Calculated properties

## Au3Pt2 in R-3m
DFT (r2SCAN) results
E_hull: 25 meV/atom
cohesive energy: 4.30 eV per atom
DOS(E_F): 0.67 per eV per atom
γ_bare: 7.85 mJ/(mol K²)
density: 19.68 g/cc
formation energy E_f calculated with spin–orbit coupling (SOC): 0.017 eV per atom

## Zn3Pd4Zr in R-3m
DFT (r2SCAN) results
E_hull: 39 meV/atom
cohesive energy: 3.92 eV per atom
DOS(E_F): 0.42 per eV per atom
γ_bare: 7.92 mJ/(mol K²)
density: 9.78 g/cc

## BiBaP in Cmcm
r2SCAN+rVV10 results
E_hull: 51 meV/atom
cohesive energy: 3.64 eV per atom
DOS(E_F): 0.41 per eV per atom
γ_bare: 2.91 mJ/(mol K²)
density: 6.56 g/cc
formation energy E_f calculated with spin–orbit coupling (SOC): -0.875 eV per atom

## Pd3Pt5 in P4/mmm
DFT (r2SCAN) results
E_hull: 13 meV/atom
cohesive energy: 5.11 eV per atom
DOS(E_F): 1.60 per eV per atom
γ_bare: 30.16 mJ/(mol K²)
density: 17.75 g/cc

## RuNiCoW in Pmmm
DFT (r2SCAN) results
E_hull: 61 meV/atom
cohesive energy: 5.89 eV per atom
DOS(E_F): 0.50 per eV per atom
γ_bare: 4.68 mJ/(mol K²)
density: 13.33 g/cc
formation energy E_f calculated with spin–orbit coupling (SOC): 0.027 eV per atom

## FeLaN3 in P21/m
DFT (r2SCAN) results
E_hull: 195 meV/atom
cohesive energy: 5.21 eV per atom
DOS(E_F): 0.05 per eV per atom
γ_bare: 0.60 mJ/(mol K²)
density: 5.99 g/cc

## Mo3C2 in R-3c
DFT (r2SCAN) results
E_hull: 75 meV/atom
cohesive energy: 6.49 eV per atom
DOS(E_F): 0.75 per eV per atom
γ_bare: 8.90 mJ/(mol K²)
density: 8.86 g/cc

## Rh4Mg3Ca in P4/mmm
DFT (r2SCAN) results
E_hull: 82 meV/atom
cohesive energy: 4.00 eV per atom
DOS(E_F): 0.49 per eV per atom
γ_bare: 9.20 mJ/(mol K²)
density: 6.85 g/cc

## In8NiMg2 in P4/mmm
DFT (r2SCAN) results
E_hull: 35 meV/atom
cohesive energy: 2.56 eV per atom
DOS(E_F): 0.41 per eV per atom
γ_bare: 10.6 mJ/(mol K²)
density: 6.79 g/cc

## Ti3Ta2Nb3 in Immm
DFT (r2SCAN) results
E_hull: 79 meV/atom
cohesive energy: 6.08 eV per atom
DOS(E_F): 1.40 per eV per atom
γ_bare: 26.40 mJ/(mol K²)
density: 9.14 g/cc
formation energy E_f calculated with spin–orbit coupling (SOC): 0.073 eV per atom

## La3MnNi8 in R3m
DFT (r2SCAN) results
E_hull: 46 meV/atom
cohesive energy: 4.59 eV per atom
DOS(E_F): 0.54 per eV per atom
γ_bare: 15.4 mJ/(mol K²)
density: 8.51 g/cc

## Ga5Ag2Ba in Immm
DFT (r2SCAN) results
E_hull: 99 meV/atom
cohesive energy: 2.97 eV per atom
DOS(E_F): 0.33 per eV per atom
γ_bare: 6.32 mJ/(mol K²)
density: 6.91 g/cc

## AuCo2Ti in P4/mmm
DFT (r2SCAN) results
E_hull: 114 meV/atom
cohesive energy: 4.56 eV per atom
DOS(E_F): 0.36 per eV per atom
γ_bare: 3.40 mJ/(mol K²)
density: 11.43 g/cc
formation energy E_f calculated with spin–orbit coupling (SOC): -0.201 eV per atom

## In4NaF12 in I4/mmm
DFT (r2SCAN) results
E_hull: 55 meV/atom
cohesive energy: 3.98 eV per atom
DOS(E_F): 0.07 per eV per atom
γ_bare: 2.9 mJ/(mol K²)
density: 4.32 g/cc

## RuFeY2O7 in Imma
r2SCAN+U results
E_hull: 0.0 meV/atom
DOS(E_F): 0.008 per eV per atom
γ_bare: 0.21 mJ/(mol K²)
density: 5.70 g/cc

## Li5Hg4Pb in P4/mmm
DFT (r2SCAN) results
E_hull: 4 meV/atom
cohesive energy: 1.62 eV per atom
DOS(E_F): 0.30 per eV per atom
γ_bare: 7.1 mJ/(mol K²)
density: 9.22 g/cc
formation energy E_f calculated with spin–orbit coupling (SOC): -0.397 eV per atom

## Pt6Sr2SiP in R-3m
DFT (r2SCAN) results
E_hull: 34 meV/atom
cohesive energy: 5.48 eV per atom
DOS(E_F): 0.35 per eV per atom
γ_bare: 8.1 mJ/(mol K²)
density: 11.81 g/cc
formation energy E_f calculated with spin–orbit coupling (SOC): -0.861 eV per atom

## Mo4NbHf in F-43m
DFT (r2SCAN) results
E_hull: 83 meV/atom
cohesive energy: 5.94 eV per atom
DOS(E_F): 0.56 per eV per atom
γ_bare: 7.92 mJ/(mol K²)
density: 10.35 g/cc
formation energy E_f calculated with spin–orbit coupling (SOC): -0.058 eV per atom

## Pt6Ba2BP in R-3m
DFT (r2SCAN) results
E_hull: 77 meV/atom
cohesive energy: 5.51 eV per atom
DOS(E_F): 0.37 per eV per atom
γ_bare: 8.6 mJ/(mol K²)
density: 12.98 g/cc
formation energy E_f calculated with spin–orbit coupling (SOC): -0.693 eV per atom

## SnPd8Mg2 in C2/m
DFT (r2SCAN) results
E_hull: 21 meV/atom
cohesive energy: 4.08 eV per atom
DOS(E_F): 0.33 per eV per atom
γ_bare: 8.6 mJ/(mol K²)
density: 9.87 g/cc
formation energy E_f calculated with spin–orbit coupling (SOC): -0.490 eV per atom

## ZrTe2 in P63mc
r2SCAN+rVV10 results
E_hull: 9 meV/atom
cohesive energy: 4.71 eV per atom
DOS(E_F): 0.21 per eV per atom
γ_bare: 1.53 mJ/(mol K²)
density: 6.06 g/cc
formation energy E_f calculated with spin–orbit coupling (SOC): -1.044 eV per atom
expt.: ZrTe2 (P-3m1): cohesive energy 4.58 eV per atom (heats of formation), density 6.38 g/cm³, formation enthalpy -294.1 kJ/mol, or -1.016 eV/atom (powder, 298.15 K, fluorine combustion calorimetry)

## CaIn2Bi2 in P63/mmc
r2SCAN+rVV10 results
E_hull: 3 meV/atom
cohesive energy: 2.94 eV per atom
DOS(E_F): 0.05 per eV per atom
γ_bare: 0.60 mJ/(mol K²)
density: 6.77 g/cc
formation energy E_f calculated with spin–orbit coupling (SOC): -0.402 eV per atom

## GaZn8Au6 in R-3
DFT (r2SCAN) results
E_hull: 7 meV/atom
cohesive energy: 2.55 eV per atom
DOS(E_F): 0.26 per eV per atom
γ_bare: 9.2 mJ/(mol K²)
density: 11.39 g/cc
formation energy E_f calculated with spin–orbit coupling (SOC): -0.222 eV per atom

## GaZnSb2 in I-42d
r2SCAN+rVV10 results
E_hull: 82 meV/atom
cohesive energy: 2.63 eV per atom
DOS(E_F): 0.54 per eV per atom
γ_bare: 5.04 mJ/(mol K²)
density: 5.67 g/cc
formation energy E_f calculated with spin–orbit coupling (SOC): -0.056 eV per atom